Task: estimate the vdW-DF-cx result for GeHfNi (F$\bar{4}$3m).
Answer: minimum optical phonon frequency ω$_{min}$ at the Γ point (imaginary modes negative) 189.0 cm-1

Task: estimate the DFT-PBEsol result for Ge$_2$MoSi$_2$W (P4/mmm).
Answer: room-temperature resistivity 18 μΩ cm

Task: estimate the a learned potential, on a structure that the potential relaxed and DFT didn't result for Na$_8$O$_6$Ti (R$\bar{3}$).
Answer: volume after relaxation with a machine-learning interatomic potential instead of DFT 12.02 Å3/atom, formation energy from a machine-learning potential on its own relaxed structure without DFT relaxation -1.796 eV atom⁻¹ and ML-potential decomposition energy (negative if stable, structure relaxed by the potential and not by DFT) 167 meV/atom

Task: estimate the DFT-PBE result for AlGd$_3$Zn (P4$_2$nm).
Answer: highest magnetic moment on any atom 7.38 μB, J$_s$ 2.09 T, modulus of the electron spin polarization P(E$_F$) 10 % and energy change from FM to the most stable non-FM ordering 23 meV per magnetic atom

Q: What does PW91 give for antifluorite potassium telluride?
A: The cell volume per atom is 46 Å3/atom.
Measurements on K2Te (Fm-3m) find a volume of 45.15 Å³/atom (diffraction).

Q: What does DFT-r2SCAN give for MgSe$_2$Zn (R$\bar{3}$m) (shear strain of +3.38% between the [11$\bar{2}$0] and [0001] directions) (remark: doubtful)?
A: The conduction-band effective mass is 0.28 m_e.

Task: estimate the DFT-PBEsol result for AlN$_2$Sc (R$\bar{3}$m) ((0001) in-plane biaxial strain of -1.6%).
Answer: lattice strain Δd/d$_0$ of the (0001) planes 0.593 %

Q: What does PET-MAD-S 1.6 (machine-learned potential) give for Al$_2$N$_4$ScY (P2/m) (constrained to the ScInAl$_2$N$_4$ lattice)?
A: The isotropic shear modulus μ (Hill approximation) is 170.2 GPa and the polycrystalline Young's modulus (Hill) is 416.7 GPa.

Q: What does PET-OMAD-S (machine-learned potential) give for L12 Ir$_3$Ta (Pm$\bar{3}$m)?
A: The K$_0$ is 323 GPa.

Q: What does PBE+D3(BJ) give for cadmium chloride (R$\bar{3}$m)?
A: The minimum optical phonon frequency ω$_{min}$ at the Γ point (imaginary modes negative) is 124.9 cm-1, the average lattice thermal conductivity at 300 K is 2.220 W/m·K and the basal-plane (⊥ c) lattice thermal conductivity at T = 300 K is 2.976 W/m·K.

Task: estimate the DFT-r2SCAN result for BaNd2ZnO5 (I4/mcm).
Answer: ε$_∞$ 4.44, frequency of the softest optical mode at the Brillouin-zone center 76 cm-1, highest Γ-point phonon frequency including LO–TO splitting 657 cm-1 and average frequency of the IR-active modes 167 cm-1

Task: estimate the r2SCAN+U+rVV10 result for rubidium cobalt trichloride (Pm$\bar{3}$m).
Answer: theoretical density 3.55 g/cm³ and ΔE vs. competing phases 14 meV/atom